Within r²SCAN, LaPdPt intermetallic [Imma, No. 74] is found to have a mean Bader atomic volume of lanthanum of 20.2 Å^3, a mean Bader atomic volume of palladium of 18.4 Å^3 and a mean Bader atomic volume of platinum of 21.2 Å^3.
GaAgGe2O6 [C2/c, No. 15] was studied in r²SCAN, where its shear modulus equals 23.5 GPa, its modulus of elasticity in tension equals 62.3 GPa, its Poisson ratio equals 0.32, its mass density equals 4.98 g/cm³, its bulk modulus under hydrostatic loading equals 50.1 GPa and its universal anisotropy index (5G_V/GR + KV/KR − 6) equals 1.7.
Within vdW-DF-C09, GaAgGeSe4 [I-4, No. 82] (uniaxial strain ε = +2.4% along [100]) is found to have a cell volume per atom of 25 Å³/atom.
the tungsten vanadium carbide WV2C3 [Amm2, No. 38] was studied in r²SCAN, where its E_form equals -0.2 eV/atom.
WSeS [R3m, No. 160] was studied in HSE06+D3, where its E_form equals -0.8 eV/atom.
Within r2SCAN+U, Na5NpO4 [C2/m] is found to have a Np–O nearest-neighbor distance of 2.18 Å and a Na–O nearest-neighbor distance of 2.31 Å.
Ga2Ag2SeS3 [C2, No. 5] was studied in r²SCAN, where its κL along the highest-κ direction at 300 K (r2SCAN, BTE) equals 0.85 W m⁻¹ K⁻¹.
Within r2SCAN+rVV10 shifted to the HSE06 gap, the radium aluminum selenide RaAl2Se4 [I422, No. 97] is found to have a direct absorption onset at α = 1 μm⁻¹ of 4.14 eV, a calculated onset energy in excess of the band gap Eg of 0.06 eV, a direct absorption onset at α = 10 μm⁻¹ of 4.92 eV, a direct optical absorption coefficient α at λ = 589 nm of 0.00 per μm and a limiting efficiency of a 0.5-micrometre-thick solar cell based on the direct absorption spectrum of 0.0 %.
SrPd6Ag6 intermetallic [Immm, No. 71] was studied in r²SCAN, where its E_form equals -0.2 eV/atom.
Within HSE06, La3LuCu2O8 [P4mm] is found to have a calculated Eg of 2.1 eV.
the zirconium carbide Zr2C [P4_2/mnm, No. 136] was studied in r²SCAN, where its Re εr at 633 nm wavelength equals 4.3 and its Im(ε) at 633 nm equals 11.
PbCePuO2 [I4mm] was studied in r²SCAN, where its Pb local moment equals -0.08 μB, its Ce local moment equals 0.74 μB, its Pu local moment equals 4.26 μB and its O local moment equals -0.05 μB.
Within DD-RSH-CAM, Ca-site Li (Li(Ca)) in strontium calcium oxide Sr4CaO5 [I4/m, No. 87] (remark: further charges may be stable) is found to have a trap level Et − Ev (0/+1) of 1.38 eV, a trap depth Ec − Et (0/+1) of 5.14 eV, a trap level Et − Ev (-1/0) of 1.88 eV and a trap depth Ec − Et (-1/0) of 4.64 eV.
Within r2SCAN with HSE06 band edges, Zn-site Cr (Cr(Zn)) in strontium calcium zinc phosphide SrCaZnP2 [Cmc2_1, No. 36] is found to have an emission linewidth at 300 K for hole capture by the -1 charge state of 0.30 eV.
Within r2SCAN shifted to the HSE06 gap+SOC, the lead tin bromide PbSnBr4 [C2/m, No. 12] is found to have a calculated onset energy in excess of the band gap Eg of 0.37 eV, a direct absorption onset at α = 10 μm⁻¹ of 3.54 eV, a direct optical absorption coefficient α at λ = 589 nm of 0.00 per μm and a limiting efficiency of a 0.5-micrometre-thick solar cell based on the direct absorption spectrum of 7.4 %.
Within r²SCAN, La5Sn2As [I4/mcm] is found to have an absolute local spin moment on La including SOC of 0.27 μB and a total spin moment (SOC included) of 3.06 μB per formula unit.
ScZrAu intermetallic [Pnma, No. 62] was studied in r²SCAN, where its N_3d(EF) of Sc in states/(eV·Sc atom) equals 0.43, its N_4d(EF) of Zr in states/(eV·Zr atom) equals 0.54 and its N_5d(EF) of Au in states/(eV·Au atom) equals 0.074.
the barium silver tin germanide BaAg2SnGe [P4/nmm, No. 129] was studied in r²SCAN, where its 400–700 nm absorption cross section per volume of a sphere in water in the small-particle limit equals 23 μm²/μm³ and its 700–1350 nm absorption cross section per volume of a sphere in water in the small-particle limit equals 8.1 μm²/μm³.
Within r²SCAN, GeSiO4 [P-42_1m, No. 113] ((001) biaxial strain, ε = +1.6%) is found to have a direction-averaged hole mass mh (harmonic mean) of 1.347 mₑ, an E_strained − E_unstrained of 5.622 meV/atom and a ⟨σ∥⟩ (tension positive) of 6.857 GPa.
O-site Cl (Cl(O)) in magnesium cadmium oxide MgCd3O4 [P-43m, No. 215] (optimal growth conditions for forming the defect) was studied in r2SCAN with HSE06 band edges (remark: further charges may be stable), where its defect formation energy at the valence band maximum (q = +1) equals -1.57 eV.
Ca4CN4 [Pnma, No. 62] (absolute temperature 300 K) was studied in r²SCAN, where its median speed of the phonons responsible for heat conduction along the easiest heat-flow direction equals 2.2 km s⁻¹.
The (116) surface of Be2NiO3 [P42/mmc] (no spin) was studied in r²SCAN, where its valence band maximum below the vacuum level equals 4.7 eV.
Within r2SCAN with HSE06 band edges, N vacancy in CuPN2 [I-42d] (in equilibrium with the phases into which the crystal would decompose) is found to have a defect formation energy at the valence band maximum (q = -1) of 4.41 eV and a defect formation energy at the valence band maximum (q = -2) of 8.15 eV.
Within Boltzmann equation in the hybrid HSE06, the cadmium zinc telluride CdZnTe2 [P-4m2, No. 115] (temperature: 300) is found to have a HSE06-BTE ⟨κl⟩ at 300 K of 6.47 W m⁻¹ K⁻¹, a lattice thermal conductivity along the least conductive direction at 300 K (BTE, HSE06) of 5.88 W m⁻¹ K⁻¹, a ratio of largest to smallest principal lattice thermal conductivity at 300 K from the phonon Boltzmann equation at the HSE06 level of 1.15 and a phonon ⟨Γ/ω⟩ at 300 K (HSE06, BTE) of 1.30 %. In experiments on Cd0.5Zn0.5Te (alloy, F-43m), the thermal conductivity is 2.473 W/(m K) (295 K, photopyroelectric diffusivity and effusivity).
the cesium scandium fluoride Cs3ScF6 [P4/mnc, No. 128] was studied in r²SCAN, where its cell volume per atom equals 22 Å³/atom.
A vacant S site (Va(S)) in cesium praseodymium promethium sulfide Cs3Pr2PmS6 [C2/m, No. 12] (atomic position 4i: 0.23, 0, 0.69) was studied in DD-RSH-CAM (remark: further charges may be stable; 4f levels left out), where its trap level Et − Ev (+1/+2) equals 2.73 eV and its trap depth Ec − Et (+1/+2) equals 0.97 eV.
a tetragonal MgF2 (101)/orthorhombic GeS (100) junction was studied in r2SCAN+rVV10, where its work of interfacial separation equals 0.283 J m-2, its shortest distance across the interface equals 2.89 Å and its dipole-induced potential shift at the interface equals 0.0848 eV.
Within r²SCAN, Co4La2GeSb3 [P-4m2, No. 115] is found to have a mass density of 8.238 g/cm³, a mean distance to the closest neighbouring atom of 2.667 Å, a lattice parameter a of 4.383 Å, a unit-cell parameter c of 9.985 Å and an average distance from the Co site to the atoms in its nearest-neighbour shell of 2.516 Å.
Within HSE06, double perovskite TaLa2NaO6 (+0.75% shear deformation between [010] and [100]) is found to have a minimum optical phonon frequency ω_min at the Γ point (imaginary modes negative) of 60.52 1/cm.
the calcium scandium oxide CaSc2O4 [Pnma, No. 62] was studied in HSE06, where its calculated lowest direct bandgap equals 5.22 eV.
CdHg2S3 [I-4m2] was studied in PET-OMAD-S (machine-learned potential) (remark: without LO-TO splitting), where its highest Γ-point phonon frequency equals 272 1/cm.
Within r²SCAN, IrAu2Sn6 intermetallic [Immm, No. 71] is found to have an Ir–Sn nearest-neighbor distance of 2.77 Å and an Au–Sn nearest-neighbor distance of 2.87 Å.